DFT results

Q: What does PBEsol+DMFT give for SbRuO3 (R3c)?
A: The electronic specific-heat coefficient γ is 7.280 mJ/(mol K²).

Q: What does r2SCAN give for the Sc-Zn-In compound Sc2Zn5In (Cmcm, orthorhombic)?
A: The energy above the hull (EAH) is 58 meV per atom, the atomisation energy per atom is 2.54 eV/atom, the N(EF) is 0.49 per eV per atom, the bare Sommerfeld coefficient is 9.20 mJ/(mol K²) and the mass density is 6.20 g cm⁻³.

Task: estimate the r2SCAN result for CaSn2O5 (calcium tin oxide) (Cmcm, orthorhombic).
Answer: isochoric heat capacity CV at T = 50 K 21.6 J/(mol K), isochoric heat capacity CV at T = 100 K 61.6 J/(mol K), isochoric heat capacity CV at T = 200 K 121.6 J/(mol K), isochoric heat capacity CV at T = 298 K 153.6 J/(mol K), isochoric heat capacity CV at T = 600 K 185.6 J/(mol K) and isochoric heat capacity CV at T = 1000 K 194.4 J/(mol K)

Task: estimate the r2SCAN result for the La-Sc-In compound LaSc4In5 (P4/mmm, tetragonal).
Answer: energy above the hull (EAH) 42 meV per atom, atomisation energy per atom 3.74 eV/atom, N(EF) 0.55 per eV per atom, bare Sommerfeld coefficient 13.0 mJ/(mol K²) and mass density 6.20 g cm⁻³

Q: What does PBEsol+DMFT give for the Lu-Co-Al compound LuCoAl2 (Cmcm, orthorhombic)?
A: The electronic specific-heat coefficient γ is 7.864 mJ/(mol K²).

Task: estimate the r2SCAN+rVV10 result for Ba4AsSe3 (Pm-3m).
Answer: energy above the hull (EAH) 100 meV per atom, atomisation energy per atom 4.53 eV/atom, N(EF) 0.29 per eV per atom, bare Sommerfeld coefficient 5.44 mJ/(mol K²) and mass density 4.93 g cm⁻³

Task: estimate the r2SCAN result for the Sc-Nb-Mn compound ScNb2Mn3 (P4/mmm, tetragonal).
Answer: energy above the hull (EAH) 124 meV per atom, atomisation energy per atom 4.38 eV/atom, N(EF) 0.73 per eV per atom, bare Sommerfeld coefficient 10.26 mJ/(mol K²) and mass density 6.36 g cm⁻³

Q: What does PBEsol+DMFT give for Ti2Cr2N3 (I4/mmm) (+4.5% shear strain between [110] and [001])?
A: The electronic specific-heat coefficient γ is 26.978 mJ/(mol K²).

Q: What does r2SCAN+rVV10 give for C6H6ClNO2 (P21/m, monoclinic)?
A: The vib. entropy (50 K) is 30 J/(mol K), the vib. entropy (100 K) is 74 J/(mol K), the vib. entropy (200 K) is 141 J/(mol K), the vib. entropy (298 K) is 195 J/(mol K), the vib. entropy (600 K) is 338 J/(mol K) and the vib. entropy (1000 K) is 483 J/(mol K).

Task: estimate the r2SCAN result for the Y-Ni-Rh-In compound YNiRhIn (F-43m, cubic).
Answer: energy above the hull (EAH) 114 meV per atom, atomisation energy per atom 4.69 eV/atom, N(EF) 0.82 per eV per atom, bare Sommerfeld coefficient 7.72 mJ/(mol K²) and mass density 8.61 g cm⁻³

Task: estimate the PBEsol+DMFT result for YCr2Si2 (yttrium chromium silicide) (I4/mmm, tetragonal) (ε_biax = +2% in the (001) plane).
Answer: electronic specific-heat coefficient γ 72.60 mJ/(mol K²)

Q: What does PET-MAD, harmonic, on a structure that the potential relaxed and DFT didn't give for WAsO4 (C2/m, monoclinic)?
A: The upper edge divided by lower edge of the lowest-frequency gap in the phonon spectrum computed with a machine-learning force field (1 without a gap) is 1.17, the vibrational zero-point energy calculated with a machine learning force field is 66.0 meV per atom and the MLIP vibrational entropy S_vib at 298 K is 132.0 J/(mol K).

Task: estimate the r2SCAN result for the Ti-Rh-Cu compound Ti4RhCu (P4/mmm, tetragonal).
Answer: energy above the hull (EAH) 17 meV per atom, atomisation energy per atom 5.05 eV/atom, N(EF) 0.47 per eV per atom, bare Sommerfeld coefficient 6.66 mJ/(mol K²) and mass density 6.48 g cm⁻³

Task: estimate the r2SCAN result for the La-Rh-Zn compound La3Rh3Zn (Cmcm, orthorhombic).
Answer: energy above the hull (EAH) 37 meV per atom, atomisation energy per atom 4.96 eV/atom, N(EF) 0.64 per eV per atom, bare Sommerfeld coefficient 10.57 mJ/(mol K²) and mass density 8.34 g cm⁻³

Q: What does r2SCAN give for ThCr2Si2-type BaRh2As2?
A: The isochoric heat capacity CV at T = 50 K is 45.0 J/(mol K), the isochoric heat capacity CV at T = 100 K is 85.5 J/(mol K), the isochoric heat capacity CV at T = 200 K is 112.0 J/(mol K), the isochoric heat capacity CV at T = 298 K is 118.5 J/(mol K), the isochoric heat capacity CV at T = 600 K is 123.0 J/(mol K) and the isochoric heat capacity CV at T = 1000 K is 124.0 J/(mol K).
Experimentally, it has a heat capacity of 120 J/(mol K) (tetragonal ThCr2Si2 type, 300 K, heat capacity).

Task: estimate the r2SCAN result for the Ca-Cu-Zn compound CaCu2Zn10 (Fmmm, orthorhombic).
Answer: energy above the hull (EAH) 44 meV per atom, atomisation energy per atom 2.06 eV/atom, N(EF) 0.36 per eV per atom, bare Sommerfeld coefficient 11.0 mJ/(mol K²) and mass density 7.06 g cm⁻³

Task: estimate the r2SCAN result for TiPd5Al (P4/mmm).
Answer: energy above the hull (EAH) 48 meV per atom, atomisation energy per atom 4.79 eV/atom, N(EF) 0.20 per eV per atom, bare Sommerfeld coefficient 3.29 mJ/(mol K²) and mass density 9.41 g cm⁻³

Task: estimate the r2SCAN, harmonic result for Zn2SnSiP4 (I-4, tetragonal) (element: Si).
Answer: edge wavenumber ratio ν_high/ν_low for the first gap in the r2SCAN lattice vibration spectrum (1 in the absence of a gap) 1.12, phonon zero-point energy computed with the r2SCAN functional 47.0 meV per atom, vib. entropy (298 K, r2SCAN) 208.0 J/(mol K), centroid of the Si-projected phonon DOS calculated with r2SCAN 351 cm^-1, average force constant of the Si atoms from the r2SCAN meta-GGA 235 N/m and RMS displacement of Si along one axis at 0 K (r2SCAN) 0.0476 Å

Task: estimate the r2SCAN+rVV10, harmonic result for Zn3BeTe4 (P-43m).
Answer: r²SCAN maximum phonon frequency ω_max 431 cm^-1, vib. entropy (298 K, r2SCAN) 296.0 J/(mol K), phonon ω_min (r2SCAN, negative if imaginary, else 0) 0 cm^-1, RMS displacement of Te along one axis at 0 K (r2SCAN) 0.0384 Å, centroid of the Te-projected phonon DOS calculated with r2SCAN 118 cm^-1 and average force constant of the Te atoms from the r2SCAN meta-GGA 131 N/m

Task: estimate the PBEsol+DMFT result for the Ti-Ir-Pd compound Ti6IrPd (Pm-3, cubic).
Answer: electronic specific-heat coefficient γ 39.552 mJ/(mol K²)

Task: estimate the r2SCAN+rVV10 result for a-Si–Y–Zr–O (19.9 at.% Si, 9.4 at.% Y, 5.6 at.% Zr and 65.1 at.% O) (remark: a learned potential made the glass).
Answer: vibrational entropy (300 K) 2.02 k_B per atom and phonon zero-point energy 87.4 meV per atom

Q: What does r2SCAN+U give for Fe3Al2Si3O12 (Cc)?
A: The vib. entropy (50 K) is 12 J/(mol K), the vib. entropy (100 K) is 58 J/(mol K), the vib. entropy (200 K) is 180 J/(mol K), the vib. entropy (298 K) is 296 J/(mol K), the vib. entropy (600 K) is 570 J/(mol K) and the vib. entropy (1000 K) is 806 J/(mol K).
As measured, Fe3Al2Si3O12 (almandine, Ia-3d) has a standard entropy of 339.7 J/(mol K) (298 K, specific heat).

Q: What does PET-OMat, harmonic, on a structure that the potential relaxed and DFT didn't give for K4FeTe3 (potassium iron telluride) (P21/m, monoclinic)?
A: The upper edge divided by lower edge of the lowest-frequency gap in the phonon spectrum computed with a machine-learning force field (1 without a gap) is 1.63, the vibrational zero-point energy calculated with a machine learning force field is 16.7 meV per atom and the MLIP vibrational entropy S_vib at 298 K is 396.0 J/(mol K).

Q: What does r2SCAN give for Zr6Pd7Al16 (Fm-3m)?
A: The energy above the hull (EAH) is 0.0 meV per atom, the atomisation energy per atom is 4.95 eV/atom, the N(EF) is 0.26 per eV per atom, the bare Sommerfeld coefficient is 17.7 mJ/(mol K²) and the mass density is 6.05 g cm⁻³.